Simulation summary

sapphire (alumina), vacancy–yttrium defect pair (V_Al–Y_Al) by PBE0 (remark: Y_Al–v_Al can rearrange into a lower defect) → ε(0/−) − Ev 1.74 eV, ε(−/3−) − Ev 2.35 eV
Y2Pd3Ge2 (space group C2/m) by DFT (r2SCAN) → N_4d(EF) of Y in states/(eV·Y atom) 0.59, N_4d(EF) of Pd in states/(eV·Pd atom) 0.20, N_4s(EF) of Ge in states/(eV·Ge atom) 0.024, N_4p(EF) of Ge in states/(eV·Ge atom) 0.49
MgCd2Se3 (space group Imm2), holes by r2SCAN+SOC → thermoelectric power (TEP) at 900 K with doping of 1e+18 per cubic centimetre 712 uV/K, thermoelectric power (TEP) at 900 K with doping of 1e+19 per cubic centimetre 515 uV/K, thermoelectric power (TEP) at 900 K with doping of 1e+20 per cubic centimetre 320 uV/K, thermoelectric power (TEP) at 900 K with doping of 1e+21 per cubic centimetre 150 uV/K
EuMn2P2 (space group P-3m1) by hybrid DFT (HSE06) (remark: doubtful) → lowest optical phonon frequency at Γ (imaginary shown as negative) 96.80 cm⁻¹
Sc4MnAg3 (space group P4/mmm) by DFT (r2SCAN) → resistivity–mean free path product along the worst axis 48.8 ×10⁻¹⁶ Ω m²
LaPtSb (space group P63/mmc) by r2SCAN+rVV10 → reflectance at 450 nm 39 %, reflectance at 550 nm 40 %, reflectance at 633 nm 47 %, reflectance at 650 nm 47 %
Cs5BiMo4O16 (space group C2/c), molybdenum-on-bismuth antisite defect, at the defect's most favorable μ limit by r2SCAN with HSE06 band edges → formation energy ΔEf with the Fermi level at the center of the bandgap 0.55 eV
AuPSe4 (space group P-1) by r2SCAN+rVV10 → E_f -0.1 eV per atom
columbite titanium dioxide by HSE06+BSE → lowest direct exciton binding energy 0.439 eV, lowest optically allowed excitonic transition energy 3.787 eV, real part of the complex refractive index at 589 nm with excitonic effects 2.652; vs observed: TiO2 (P42/mnm): exciton binding 0.004 eV (by wavelength-modulated optical absorption, on a single crystal); TiO2 (phase not stated): refractive index 2.7 (in the visible)
Sc7V2Te2 (space group Imm2) by optPBE-vdW → magnetization M 0.4 μB/atom
Cu4Zr7S16 (space group R3m), aluminum-for-zirconium substitution, site 3a: 0 0 0.81 by hybrid DFT (HSE06) → ε(+/−) − Ev 0.13 eV, Ec − ε(+/−) 0.96 eV
Pt2AuAg8 (1 0 0) surface (space group C2/m), d_slab = 21.0 Å by DFT (PBEsol) → DOS within ~0.2 eV of EF 0.346 states/eV per atom
Ag2CdZn3Ga2S8 (space group P1), mobile electrons by HSE06+SOC → thermoelectric power (TEP) at 600 K with doping of 1e+18 per cubic centimetre -376 uV/K, thermoelectric power (TEP) at 600 K with doping of 1e+19 per cubic centimetre -189 uV/K, thermoelectric power (TEP) at 600 K with doping of 1e+20 per cubic centimetre -60 uV/K
BaTiF6 (11-20) (R-3m)/CdAs2 (100) (I4122) heterointerface by r2SCAN+rVV10 with HSE06 band edges → VBO (BaTiF6 − CdAs2) -5.89 eV, CBO (BaTiF6 − CdAs2) -0.16 eV
MgZnTe2 (space group I-42d) by DFT (r2SCAN) → E_f -0.8 eV per atom
Rb4CdP2 (space group R-3m) by r2SCAN+rVV10 → magnetization M 0.0 μB/atom
CsBiTe2 (10-17) surface (space group R-3m) by r2SCAN+rVV10 → surface energy 0.3 J/m2
Cs2TaSI5 (space group I4mm) by r2SCAN+rVV10 → E_hull 0.0 meV/atom, E_coh per atom 3.45 eV per atom, calculated density 5.09 g/cm^3, formation energy per atom including spin-orbit coupling -1.189 eV per atom
amorphous In84Sn16 oxide by r2SCAN+rVV10 (remark: a learned potential made the glass) → mass density (ρ) 6.866 g/cm^3, Young's modulus 115.835 GPa, average coordination number of the cations 5.750, average bond length 2.153 Å, ΔE_form -1.782 eV per atom
CaMn2O4 (space group P-1) by r2SCAN+U → electron m* at 9° relative to [1−10] 0.70 m_e, me* (7° from [001]) 2.4 m_e, electron m* at 30° relative to [11−1] 9.5 m_e
Zn2(O2)F4 (space group C2/m) by r2SCAN+rVV10 → average QTAIM atomic volume of Zn 9.0 Å3, average QTAIM atomic volume of O 14.9 Å3, average QTAIM atomic volume of F 13.5 Å3
MnNiGa (space group P63/mmc) by DFT (r2SCAN) (remark: without LO-TO splitting) → highest optical phonon frequency at Γ 296 cm⁻¹
kravtsovite (PdAg2S), p-type conduction by r2SCAN+SOC (remark: The undoped crystal's own electrons and holes change the coefficient by 10 μV/K or more up to 10²¹ per cm³ at 300 K, up to 10²¹ at 600 K and up to 10²¹ at 900 K, and the second set's often at heavier doping and lower temperature too. Those values, of which some even have their sign reversed, hang on the overlap, and on giving electrons and holes the same relaxation time. r2SCAN can close a real gap. HSE06 gives these bands no gap) → thermoelectric power (TEP) at 600 K with doping of 1e+18 per cubic centimetre -3 uV/K, thermoelectric power (TEP) at 600 K with doping of 1e+19 per cubic centimetre -3 uV/K, thermoelectric power (TEP) at 600 K with doping of 1e+20 per cubic centimetre -3 uV/K, thermoelectric power (TEP) at 600 K with doping of 1e+21 per cubic centimetre 1 uV/K
Sr2Rh4PdSn3 (space group P-4m2) by DFT (r2SCAN) → ωp 2.42 eV, rms Fermi velocity ⟨v_F²⟩^(1/2) 3.53 ×10⁵ m/s, ρλ 33.9 ×10⁻¹⁶ Ω m², lowest plasma frequency ωp 1.53 eV, maximum plasma frequency 2.77 eV, product of resistivity and electron mean free path along the most favourable axis 27.1 ×10⁻¹⁶ Ω m²